MgK2Br6 in C2/m, no. 12 / r²SCAN+rVV10 / volume 31.4 Å³ per atom
HgKH3 in Pm-3m, no. 221 / r²SCAN / volume 13.5 Å³ per atom
rock salt HgS / DFT-LDA / volume 19.9 Å³ per atom [experiment: HgS (F-43m): volume 25.05 Å³/atom (diffraction)]
Ba2V1.5As0.5O7 in P-1, no. 2, random-alloy phase / r²SCAN / volume 16.5 Å³ per atom
delafossite AlAgO2 in R-3m, no. 166, biaxial ε∥ = +0.8%, (0001) plane / rVV10 / volume 11.6 Å³ per atom [experiment: unstrained AlAgO2 (P63/mmc): volume 11.09 Å³/atom (diffraction)]
Ti3Co2Al3 in P-62m / EAM (force field) (remark: doubtful: it relaxed to a cell whose proportions differ from the given one's by over 8%) / volume 16.3 Å³ per atom
Sn3CoRe2 in Cmmm, no. 65 / HSE / volume 19.0 Å³ per atom
Au2Se in Cmcm / SevenNet-l3i5 (machine-learned potential) / volume 24.8 Å³ per atom
C12H18AgN5O3S in Pmn21, no. 31 / r²SCAN+rVV10 / volume 8.9 Å³ per atom
Ga2CuMg in P42/mnm, no. 136 / r²SCAN / volume 17.2 Å³ per atom
Ni2PtSi4 in R-3m, no. 166, at p = 3 GPa / r²SCAN / volume 13.3 Å³ per atom
Y2MgPdO5 in Pc / r²SCAN / volume 13.4 Å³ per atom
AcLaNa2O2N2H2 in P-3m1, no. 164 / r²SCAN / volume 14.7 Å³ per atom
ThCr2Si2-type Co2LaP2 / r²SCAN / volume 15.9 Å³ per atom
Ir3MgSc2 in Cmmm, no. 65 / r²SCAN / volume 15.9 Å³ per atom
delafossite AgInO2 in R-3m / r²SCAN+rVV10 / volume 14.6 Å³ per atom [experiment: volume 14.63 Å³/atom (diffraction)]
LiHF in Fmmm, no. 69 / r²SCAN+rVV10 / volume 8.3 Å³ per atom
HgP2 in R3m, no. 160 / r²SCAN+rVV10 / volume 22.7 Å³ per atom
V3Cr2N3 in I4/mmm, no. 139, spin-paired calculation / r²SCAN / volume 9.4 Å³ per atom
Mg2Si in Fm-3m, no. 225 / r²SCAN / volume 21.2 Å³ per atom [experiment: volume 21.34 Å³/atom (diffraction)]
NbSe4 in P4/mcc, no. 124 / r²SCAN / volume 22.8 Å³ per atom
α-Zn3(PO4)2 in C2/c / r²SCAN / volume 12.9 Å³ per atom [experiment: volume 12.80 Å³/atom (diffraction)]
C15H17N3O4 in P-1, no. 2 / r²SCAN+rVV10 / volume 9.0 Å³ per atom
Bi3Au in P21/m, no. 11 / r²SCAN+rVV10 / volume 28.5 Å³ per atom